Simulation summary

## Ta3V3Sb2 [R32]
r2SCAN results
states at the Fermi level per eV per atom of its element (Ta 5d): 0.30
states at the Fermi level per eV per atom of its element (V 3d): 0.68
states at the Fermi level per eV per atom of its element (Sb 5s): 0.002
states at the Fermi level per eV per atom of its element (Sb 5p): 0.018

## PbSe (lead selenide) [No. 221], (110)-oriented surface, terminated by PbSe over PbSe
r2SCAN+rVV10 results
tensile surface stress averaged over directions: 0.5 N/m

## KCu4S3 [No. 123]
r2SCAN results
energy of formation: -0.52 eV/atom

## Mo4Cr(110) slab [No. 87], film 9.7 angstroms in thickness
r2SCAN results
surface energy: 3.33 J/m2

## GdMnFeGe2 [I-4m2]
r2SCAN results
net moment: 0.00 μB/atom

## rock salt ytterbium monoselenide [No. 225]
r2SCAN0 results
volume: 26.2 Å³/atom
experiment: volume 26.09 Å³/atom (diffraction)

## In3GaPSb3 [R3m]
PBEsol results
elastic constant C33: 93.73 GPa
elastic constant C44: 21.44 GPa
Poisson's ratio (Hill average): 0.290
Vickers hardness (empirical estimate): 3.596 GPa
longitudinal speed of sound in a polycrystal: 3.834 km/s
transverse speed of sound in a polycrystal: 2.085 km/s

## KNbO3 [P4mm], Na substituting for K, 1 in 8
v2-sregTM results
calculated widest gap near the Fermi level: 1.739 eV
calculated gap between filled and empty levels: 1.739 eV

## Sc8P3Se4 [C2/m]
r2SCAN results
unscreened plasma energy of free electrons: 2.83 eV
least unscreened plasma energy over polarisations: 2.61 eV
lowest plasmon: 18.08 eV
sunlight absorbed by an opaque piece: 54 %
daylight through a 10 nm film: 54 %
width of hyperbolic range: 0.00 eV

## Th2PuS3 [No. 12]
r2SCAN results
states at Fermi level with spin-orbit coupling: 0.70 per eV per atom

## Fe7Ga [I4/mmm]
r2SCAN+rVV10 results
volume: 11.8 Å³/atom

## Nd5Tl3 [I4/mcm]
r2SCAN results
plasma frequency: 1.95 eV
rms Fermi velocity: 2.68 ×10⁵ m/s
resistivity times mean free path: 39.7 ×10⁻¹⁶ Ω m²
lowest plasma frequency: 1.38 eV
highest plasma frequency: 2.75 eV
resistivity times mean free path along best axis: 23.6 ×10⁻¹⁶ Ω m²

## La4ZnAl2 [No. 166]
r2SCAN results
quadrupole coupling size (Al): 0.158 MHz
highest NQR line (Al): 0.047 MHz

## CaPtAuIn2 [No. 129]
r2SCAN results
absorption of a small sphere in water (400 to 700 nm): 32 μm²/μm³
absorption of a small sphere in water (700 to 1350 nm): 3.8 μm²/μm³

## YTiO3F [No. 12]
Boltzmann equation in r2SCAN results
share of the lattice thermal conductivity that is tunnelling between modes at 300 K by the Boltzmann equation in r2SCAN: 11.00 %
ratio of the best direction's lattice thermal conductivity to the worst's at 300 K by the Boltzmann equation in r2SCAN: 2.49
lattice thermal conductivity in its worst direction at 300 K by the Boltzmann equation in r2SCAN: 2.45 W/(m K)
mean width of the phonons, as a share of their frequency, at 300 K by the Boltzmann equation in r2SCAN: 3.10 %
mean lattice thermal conductivity in r2SCAN at 300 K: 4.2 W/(m K)

## YMgPd4Sn2 [R-3m]
r2SCAN results
shear modulus: 35.0 GPa
Young's modulus: 95.2 GPa
Poisson ratio: 0.36
density: 8.89 g/cm³
hydrostatic bulk modulus: 111 GPa
universal anisotropy index: 1.0

## Ti0.9Hf0.1S3 [No. 11], random solid solution
r2SCAN+rVV10 results
mixing energy: 2.3 meV/atom
interaction parameter: 0.101 eV per shared site
density: 3.47 g/cm³
volume above Vegard's law: 0.2 %

## BaCl2·H2O [No. 62], Cl on the O site, in the growth limit that most favours this defect
r2SCAN with HSE06 band edges results
formation energy with Fermi level in mid gap: 2.08 eV

## ordered Mg0.25Cd0.25Zn0.5S [No. 160], -3.6% strain along [11-20], no Poisson relaxation
HSE06 results
calculated smallest direct gap: 2.765 eV

## AgNb(PO4)2 [C2/m]
r2SCAN with spin–orbit coupling results
remark: The holes are so heavy that they may hop rather than move in bands, which the calculation assumes
undoped Seebeck coefficient (best conducting, 900 K): -1082 μV/K
undoped Seebeck coefficient (second, 900 K): -688 μV/K
undoped Seebeck coefficient (third, 900 K): 894 μV/K

## KTl5Br6 [C2/m]
r2SCAN+rVV10 results
shear modulus: 6.9 GPa
Young's modulus: 18.7 GPa
Poisson ratio: 0.35
density: 5.95 g/cm³
hydrostatic bulk modulus: 21.2 GPa
universal anisotropy index: 9.9

## ordered Mg0.25Zn0.75S [No. 115]
r2SCAN results
lowest optical phonon at the zone centre (negative if imaginary): 73.67 cm⁻¹
mean lattice thermal conductivity at 300 K: 17.12 W/(m K)
lattice thermal conductivity across the c axis at 300 K: 18.70 W/(m K)
lattice thermal conductivity along the c axis at 300 K: 13.96 W/(m K)
mean lattice thermal conductivity at 300 K with a single isotope of each element: 17.89 W/(m K)

## Zr4CoCu [No. 123]
r2SCAN results
net moment: 0.00 μB/atom

## Fr2KPbF6 [No. 225]
r2SCAN results
nearest neighbours (Pb–F): 2.24 Å
nearest neighbours (K–F): 2.56 Å
nearest neighbours (Fr–F): 3.40 Å